NbRuSb half-Heusler by LDA => average volume per atom 18.8 Å³ per atom
PdTiMoSe6 [Cm], sheet, 2 layers by PBE+D3(BJ) => cleaving energy 0.60 J m⁻²
monoclinic In2Nb3Br9 [C2/m] by r2SCAN+rVV10 => formation energy per atom -0.99 eV per atom
monoclinic TlBaScBr6 [P21] by r2SCAN => average volume per atom 34.0 Å³ per atom
hexagonal La2O3 [P-3m1] by PBE => static εr 30.5 [observed: static permittivity 30 (approximate value)]
trigonal AlB2N2P [P3m1] by r2SCAN => average volume per atom 9.6 Å³ per atom
tetragonal CsHgClF2 [P4/mmm] by r2SCAN+rVV10 => formation energy per atom -1.93 eV per atom
Li5NbSi2O9·H2O [P1] by r2SCAN => theoretical E_gap 3.13 eV
tetragonal K2PdBr4 [P4/mmm] by PET-MAD-S 1.6 (machine-learned potential) => average volume per atom 33.9 Å³ per atom [observed: volume 33.79 Å³/atom (diffraction)]
orthorhombic Zn2BeO3 [Cmc21] by PBE => ρ_calc 5.10 g/cm^3, decomposition energy (negative if stable) 27 meV per atom, crystal binding energy relative to isolated atoms 4.39 eV per atom
tetragonal TaVW2 [P4/mmm] by PBEsol (remark: without LO-TO splitting) => highest optical phonon frequency at Γ 268 1/cm
rhombohedral Sn4As3 [R-3m] by PBE => ρ_calc 6.35 g/cm^3, decomposition energy (negative if stable) -26 meV per atom, crystal binding energy relative to isolated atoms 3.16 eV per atom, total density of states (TDOS) at EF 0.31 per eV per atom